Calculated properties

PBEsol predicts that Ba2SeH2 in I4/mmm has a volume of 23.2 Å³/atom.
r²SCAN+rVV10 predicts that NaNpSeS in R3m has a volume of 25.9 Å³/atom.
rSCAN predicts that NiAl2 in Fm-3m has a volume of 14.8 Å³/atom.
vdW-DF3-opt2 predicts that LaCoGe3 in I4mm has a volume of 18.5 Å³/atom. As measured, LaCoGe3 (I4mm) has a volume of 18.67 Å³/atom (diffraction).
r2SCAN gives Sm4Be2Al2O11 in C2 a volume of 10.7 Å³/atom.
r2SCAN predicts that Zr3Pd4Bi4 in I-42m has a volume of 24.3 Å³/atom.
r²SCAN+SOC gives Hf2Ge in I4/mcm (uniaxially strained by +3% along [100]) a volume of 19.5 Å³/atom.
SevenNet-0 (machine-learned potential) gives FePt2Ni8 in C2/m a volume of 11.8 Å³/atom.
r2SCAN predicts that Fe3Co in Immm has a volume of 11.5 Å³/atom.
r2SCAN gives Zr6Ga2CN in Amm2 (superlattice with 2/2 periodicity) a volume of 17.5 Å³/atom.
r²SCAN+U predicts that NaSr2PuO6 in P21/c has a volume of 14.7 Å³/atom.
r²SCAN+D3(BJ) gives ordered InSe0.5S0.5 in P-6m2 ((0001)-plane biaxial strain: -1%) a volume of 27.7 Å³/atom.